First-principles data

monoclinic Mg2MnNb2O8 in No. 15 by r²SCAN+U -> rms displacement along one axis at 0 K (Mg) 0.050 Å, rms displacement along one axis at 0 K (Mn) 0.044 Å, rms displacement along one axis at 0 K (Nb) 0.033 Å, rms displacement along one axis at 0 K (O) 0.055 Å
orthorhombic W2NiB2 in No. 71 by r²SCAN -> plasma energy 3.5 eV, root mean square Fermi speed 0.40 ×10⁶ m/s, coupling weighted logarithmic mean phonon energy 25 meV, coupling weighted root mean square phonon energy 36 meV, lambda times mean square phonon energy 350 meV², phonon energy below which half of lambda lies 21 meV
Pr3HfSb5 in P63/mcm by r²SCAN -> formation energy -1.10 eV per atom
monoclinic silver fluorosulfate in No. 4 by r²SCAN (remark: without LO-TO splitting) -> highest zone-center phonon 1309 cm⁻¹
CaScPt2Zn in I-4m2 by r²SCAN -> quadrupole coupling size (Sc) 6.52 MHz, highest NQR line (Sc) 1.40 MHz, field gradient Vzz (Zn) 0.12 ×10²¹ V/m², field gradient's asymmetry (Zn) 0.00, quadrupole coupling size (Zn) 0.343 MHz, highest NQR line (Zn) 0.103 MHz
monoclinic Rb3UPu2Se6 in No. 12 by r²SCAN+rVV10 -> electron effective mass 11.00 electron masses
rhombohedral InBiSe2 in No. 160, (11-20) surface, 8.4 Å film by HSE -> calculated smallest direct gap 1.879 eV
orthorhombic AsTe5 in No. 65 by r²SCAN+rVV10 -> calculated band gap 0.00 eV
HfTaNiSi3 in Amm2 by HSE12s -> density of states within about 0.2 eV of the Fermi level 0.312 states/eV per atom, shear modulus (Hill average) 78.25 GPa, Young's modulus (Hill average) 201.7 GPa, Poisson's ratio (Hill average) 0.288, longitudinal speed of sound in a polycrystal 5.363 km/s, transverse speed of sound in a polycrystal 2.924 km/s
orthorhombic Ba2AgAs3 in No. 69 by r²SCAN+rVV10 -> formation energy -0.87 eV per atom
tetragonal Ti2Ru3RhAl2 in No. 123 by GGA-PBEsol -> elastic constant C33 413.2 GPa, elastic constant C44 94.30 GPa, Poisson's ratio (Hill average) 0.282, longitudinal speed of sound in a polycrystal 6.688 km/s, transverse speed of sound in a polycrystal 3.683 km/s, elastic Debye temperature 511.2 K
Ca2Ni4GeSi in P-3m1 by r²SCAN -> unscreened plasma energy of free electrons 5.46 eV, least unscreened plasma energy over polarisations 2.59 eV, lowest plasmon 13.35 eV, plasmonic quality −ε1/ε2 at 633 nm 0.24, sunlight absorbed by an opaque piece 41 %, daylight through a 10 nm film 40 %
monoclinic Ag2Nb4O11 in No. 9 by r²SCAN -> electron effective mass 1.90 electron masses
Al3B3P4As2 in P3m1, neutral B vacancy (next to 4 P), 48-atom cell, from the pure elements by DFT-LDA (remark: doubtful: it includes the strain energy of another functional's geometry) -> formation energy 1.89 eV
orthorhombic TaCrCo in No. 74 by r²SCAN -> absorption of a small sphere in water (400 to 700 nm) 9.7 μm²/μm³, absorption of a small sphere in water (700 to 1350 nm) 3.6 μm²/μm³
monoclinic KLuBeF6 in No. 11 by r²SCAN -> calculated band gap 7.84 eV
trigonal Sr3ScTa2O9 in No. 164 by r²SCAN -> states at Fermi level with spin-orbit coupling 0.21 per eV per atom
wadeite-type Rb2TiSi3O9 by r²SCAN -> vibrational free energy (50 K) 83 meV/atom, vibrational free energy (100 K) 81 meV/atom, vibrational free energy (200 K) 71 meV/atom, vibrational free energy (298 K) 55 meV/atom, vibrational free energy (600 K) -28 meV/atom, vibrational free energy (1000 K) -190 meV/atom
CdTe in Pbca by r²SCAN+rVV10 shifted to the HSE06 gap -> refractive index at long wavelengths 2.68, electronic permittivity 7.17, refractive index at 589 nm 3.04, birefringence at long wavelengths 0.040, birefringence at 589 nm 0.137, onset of direct absorption at 1 per μm 1.81 eV; vs lab value: CdTe (F-43m): refractive index = 2.75 (at 1400 nm); CdTe (cubic, F-43m): electronic permittivity = 7.2
NbTe2 in P63/mmc by r²SCAN+rVV10 -> barrier to sliding 2.08 meV/Å², barrier to sliding, at the harder gap if there are two 2.08 meV/Å²
L10 iron platinum in No. 123 by r²SCAN -> bulk modulus 218 GPa; vs lab value: FePt (L1_0 tetragonal, P4/mmm): bulk modulus = 231 GPa (300 K, high-pressure synchrotron powder XRD)
tetragonal MgZnTe2 in No. 115, cobalt substitutional on magnesium (Co_Mg), in the growth that favours it most by r²SCAN+rVV10 with HSE06 band edges (remark: further charges may be stable) -> formation energy with Fermi level at valence band top (charge +2) 1.07 eV, formation energy with Fermi level at valence band top (charge +1) 0.46 eV, formation energy with Fermi level at valence band top (charge 0) 0.43 eV, formation energy with Fermi level at valence band top (charge -1) 2.27 eV, formation energy with Fermi level at valence band top (charge -2) 5.68 eV
cobalt-iron-zirconium-silicon glass (53 at.% Co, 27 at.% Fe, 14 at.% Zr and 6 at.% Si) by r²SCAN (remark: a learned potential made the glass; some cells are partly ordered) -> density 7.90 g/cm³
Sc2MnPd5 in Pbam by r²SCAN -> mean Bader charge (Sc) 1.64 e, mean Bader charge (Mn) 0.72 e, mean Bader charge (Pd) -0.80 e